{"formula": "NaBa3MoO6", "sg": "C2/c", "xc": "r2SCAN+U", "magnetic moment [μB per atom]": 0.1}
{"formula": "Co5As2", "sg": "P63cm", "xc": "r2SCAN", "magnetic moment [μB per atom]": 0.8}
{"formula": "cubic manganese mercury selenide MnHg₃Se₄", "sg": "P4̄3m, cubic", "case": "ferromagnetic order", "xc": "MS-PBEl", "magnetic moment [μB per atom]": 0.6}
{"formula": "TiNbCr2N4", "sg": "Pmm2", "case": "at 4.5 GPa", "xc": "HSE06", "remark": "doubtful", "magnetic moment [μB per atom]": 0.4}
{"formula": "orthorhombic bismuth scandium telluride BiSc₃Te₆", "sg": "Pmc2₁, orthorhombic", "xc": "r2SCAN+rVV10", "magnetic moment [μB per atom]": 0.0}
{"formula": "tetragonal V-Fe-Rh compound VFeRh₁₄", "sg": "P4/mmm, tetragonal", "xc": "r2SCAN", "magnetic moment [μB per atom]": 0.0}
{"formula": "LiCu5F12", "sg": "Cmmm", "xc": "r2SCAN", "magnetic moment [μB per atom]": 0.3}
{"formula": "cubic lead zirconium oxide", "xc": "PBE0", "magnetic moment [μB per atom]": 0.0}
{"formula": "Mg2Co5Ge4", "sg": "Fmmm", "xc": "r2SCAN", "magnetic moment [μB per atom]": 0.1}
{"formula": "orthorhombic Zr-Fe-Co compound Zr₆FeCo", "sg": "Amm2, orthorhombic", "xc": "r2SCAN", "magnetic moment [μB per atom]": 0.0}
{"formula": "orthorhombic magnesium tantalum nitride Mg₂TaN₃", "sg": "Cmc2₁, orthorhombic", "xc": "r2SCANh", "magnetic moment [μB per atom]": 0.0}
{"formula": "cubic sodium mercury uranium chloride NaHg₂UCl₆", "sg": "Fm3̄m, cubic", "xc": "r2SCAN+U", "magnetic moment [μB per atom]": 0.1}
{"formula": "monoclinic francium plutonium oxide Fr₂Pu₂O₇", "sg": "C2/m, monoclinic", "xc": "r2SCAN+U", "magnetic moment [μB per atom]": 0.0}
{"formula": "rhombohedral cesium lanthanum cerium sulfide Cs₄LaCe₃S₈", "sg": "R3̄m, rhombohedral", "xc": "r2SCAN+rVV10", "magnetic moment [μB per atom]": 0.2}
{"formula": "cubic Ti-Cr-Ir-Zn compound TiCrIrZn", "sg": "F4̄3m, cubic", "case": "(110) facet, 10.7 Å thick film", "xc": "PBEsol", "magnetic moment [μB per atom]": 0.7}
{"formula": "trigonal Mo1 S3 Ta1 Te1", "sg": "P3m1, trigonal", "case": "+1% (0001) biaxial strain", "xc": "rVV10", "remark": "doubtful: two programs disagree under rVV10", "magnetic moment [μB per atom]": 0.1}
{"formula": "RbMnSeCl6", "sg": "P1", "xc": "r2SCAN+U+rVV10", "magnetic moment [μB per atom]": 0.4}
{"formula": "Heusler Cu₂MnIn", "xc": "r2SCAN", "magnetic moment [μB per atom]": 1.0, "expt.": "saturation moment per atom = 1 μB (moment per Mn)"}
{"formula": "RaLaGaTiO6", "sg": "R3", "xc": "r2SCANh", "magnetic moment [μB per atom]": 0.0}
{"formula": "rhombohedral F6 Ge1 K2 Mn1", "sg": "R3̄, rhombohedral", "case": "moments aligned in the same direction", "xc": "AM05", "magnetic moment [μB per atom]": 0.5}
{"formula": "tetragonal Rh-Au compound RhAu", "sg": "P4/mmm, tetragonal", "xc": "LDA+SOC", "magnetic moment [μB per atom]": 0.0}
{"formula": "monoclinic sodium manganese indium sulfide Na₂MnInS₄", "sg": "P2/m, monoclinic", "xc": "r2SCAN", "magnetic moment [μB per atom]": 0.5}
{"formula": "CuTc2O8", "sg": "P-1", "xc": "r2SCAN+rVV10", "magnetic moment [μB per atom]": 0.0}
{"formula": "monoclinic thallium tantalum chloride Tl₂TaCl₆", "sg": "C2/m, monoclinic", "xc": "r2SCAN+rVV10", "magnetic moment [μB per atom]": 0.0}